[DFT-HSE06] Ag5SbS4Cl2 (Amm2): calculated least direct gap = 1.81 eV, calculated band gap with spin-orbit coupling = 1.79 eV, calculated least direct gap with spin-orbit coupling = 1.79 eV
[DFT-HSE06] LiBSe2 (I-42d): calculated least direct gap = 2.76 eV, calculated band gap with spin-orbit coupling = 2.72 eV
[r2SCAN+rVV10] CsMnTe2 (#12): calculated least direct gap = 0.76 eV, calculated band gap with spin-orbit coupling = 0.18 eV
[DFT-HSE06] Ca3La2Si4B4O20 (P-1): calculated least direct gap = 6.82 eV, density = 3.89 g/cm³, energy above competing phases = 55 meV/atom
[DFT-r2SCAN] Sr5CoP4 (#115): calculated least direct gap = 0.61 eV
[DFT-HSE06] InGa2UBr8 (P2/m): calculated least direct gap = 1.15 eV
[DFT-HSE06] BaAcAsTe (#160): calculated least direct gap = 1.61 eV, calculated band gap with spin-orbit coupling = 1.21 eV, calculated least direct gap with spin-orbit coupling = 1.45 eV
[DFT-r2SCAN] GaSnAsO6 (#149): calculated least direct gap = 1.89 eV
[DFT-HSE06] GeH2SI2 (#36): calculated least direct gap = 2.11 eV, calculated band gap with spin-orbit coupling = 1.94 eV, calculated least direct gap with spin-orbit coupling = 2.07 eV
[DFT-HSE06] Li2W(PO4)2 (#14): calculated least direct gap = 2.00 eV
[DFT-HSE06] V4O7F5 (P1): calculated least direct gap = 2.52 eV
[DFT-HSE06] pyrite-type MgTe2: calculated least direct gap = 1.83 eV
[DFT-HSE06] InGaS3 (#169): calculated least direct gap = 3.20 eV, calculated band gap with spin-orbit coupling = 3.16 eV [expt.: band gap 2.73 eV (imaging spectroscopic ellipsometry)]
[HSE06+D3] Fe2B2O5 (#2) (remark: D3 may have made this false): calculated least direct gap = 3.59 eV [expt.: band gap 3.6 eV (absorption edge from diffuse reflectance)]
[GW (G0W0@r2SCAN)] ZnIn2Se4 (I-4): calculated least direct gap = 2.22 eV, quasiparticle weight at valence top = 0.77, quasiparticle weight at conduction bottom = 0.80, calculated band gap with spin-orbit coupling = 2.09 eV, calculated least direct gap with spin-orbit coupling = 2.09 eV [expt.: smallest direct gap 1.82 eV (thiogallate, 300 K, optical), band gap 1.82 eV (defect chalcopyrite, 298 K)]
[DFT-PBEsol] YBiHf2O8 (#2): calculated least direct gap = 1.99 eV
[DFT-HSE06] VF5 (P21): calculated least direct gap = 4.93 eV, calculated band gap with spin-orbit coupling = 4.92 eV
[DFT-HSE06] NaLiIrF6 (#163): calculated least direct gap = 2.16 eV
[DFT-HSE06] cadmium dolomite (Mg0.5Cd0.5CO3): calculated least direct gap = 6.51 eV, calculated band gap with spin-orbit coupling = 5.69 eV
[r2SCANh] ZrSeS (#156): calculated least direct gap = 2.12 eV, calculated band gap with spin-orbit coupling = 1.39 eV, density = 4.41 g/cm³, energy above competing phases = 0 meV/atom [expt.: ZrSeS (P-3m1): band gap 1.46 eV (single crystal, n-type, approximate)]
[DFT-HSE06] PdF5 (#15): calculated least direct gap = 1.45 eV
[DFT-HSE06] TlAg6F12 (#148): calculated least direct gap = 0.34 eV, calculated band gap with spin-orbit coupling = 0.33 eV
[DFT-HSE06] Cs2BaI2Cl2 (#139): calculated least direct gap = 4.99 eV, calculated band gap with spin-orbit coupling = 4.67 eV, calculated least direct gap with spin-orbit coupling = 4.67 eV
[DFT-HSE06] InGeSe (#166): calculated least direct gap = 0.75 eV